Calculated properties

* SrLaZn₂Si₂ (space group #51): r2SCAN meta-GGA volume 23.1 Å3/atom
* Ba2TiTaO6 (space group Fm-3m): r2SCAN+rVV10 volume 13.2 Å3/atom
* LaCrSi (space group Pnma): r2SCAN meta-GGA volume 22.0 Å3/atom
* MnPd15Sb4 (space group P4/mmm): r2SCAN meta-GGA volume 16.0 Å3/atom
* WMo3S2Te6 (space group Imm2), +0.5% biaxial strain in the (010) plane: r2SCAN+rVV10 volume 24.3 Å3/atom
* CoWS₂Se₂ (space group #164): rev-vdW-DF2 volume 17.4 Å3/atom
* ZrTaNi₄Si₄ (space group #65): PET-OMat-S (machine-learned potential) volume 13.3 Å3/atom
* Ni₃RhO₆ (space group #148): r2SCAN+U volume 10.2 Å3/atom
* Fe₃PdAs₈ (space group #10): r2SCAN meta-GGA volume 16.1 Å3/atom
* LiMgTa2HO4 (space group P-6c2): r2SCAN meta-GGA volume 10.7 Å3/atom
* K3Ag2 (space group C2/c): revTPSS volume 38.4 Å3/atom
* Na₂PaS₃ (space group #12): r2SCAN meta-GGA volume 23.7 Å3/atom
* MnRh₄ (space group #87): r2SCAN meta-GGA (remark: not the ground state) volume 13.8 Å3/atom
* YNi₃Cu₉ (space group #12): r2SCAN meta-GGA volume 12.6 Å3/atom
* C2H8AsNO3 (space group P21): r2SCAN+rVV10 volume 8.8 Å3/atom; vs observed: volume = 9.12 Å³/atom (100 K, diffraction)
* baddeleyite-type tantalum oxynitride: r2SCAN+rVV10 volume 10.6 Å3/atom; vs observed: volume = 10.66 Å³/atom (diffraction)
* UMn2Al10 (space group Cmcm): r2SCAN meta-GGA volume 16.1 Å3/atom
* Nb₂MoTc₂ (space group #99): r2SCAN meta-GGA volume 15.9 Å3/atom
* Zr₂PdNiCu₂In₂ (space group #115): AM05 volume 16.1 Å3/atom
* Sr₂CaSi₂ (space group #71): r2SCAN meta-GGA volume 29.4 Å3/atom
* trilithium phosphate (space group #121): r2SCAN meta-GGA volume 9.6 Å3/atom; vs observed: Li3PO4 (Pnma): volume = 9.85 Å³/atom (diffraction)
* LiCuRuF₆ (space group #7): r2SCAN meta-GGA volume 11.2 Å3/atom
* Sr₃Pd₈Cu (space group #160): r2SCAN meta-GGA volume 19.3 Å3/atom
* Ca₃MnBr₈ (space group #166): r2SCAN+U+rVV10 volume 30.9 Å3/atom
* CsTmZnTe₃ (space group #63): AM05 volume 35.5 Å3/atom; vs observed: volume = 34.86 Å³/atom (153 K, diffraction)
* Sr₂BeSi₂O₇ (space group #113): r2SCAN meta-GGA volume 12.5 Å3/atom
* Sc2RuNi (space group P4/mmm): r2SCAN+SOC volume 16.0 Å3/atom
* Ba₂As (space group #139): rMS-RPBEl volume 39.2 Å3/atom; vs observed: volume = 38.07 Å³/atom (diffraction)
* Mg₃Cd₃S₄Se₂ (space group #156), under biaxial strain of -3% in the (0001) plane: r2SCAN meta-GGA volume 24.3 Å3/atom
* C₈H₈N₂O₄ (space group #2): r2SCAN+rVV10 volume 9.0 Å3/atom; vs observed: volume = 9.86 Å³/atom (298 K, diffraction)
* Sr₂Zn₃Ge (space group #69): r2SCAN+rVV10 volume 24.2 Å3/atom
* Sr₂Au₄Zn₃Ga (space group #115): r2SCAN meta-GGA volume 21.3 Å3/atom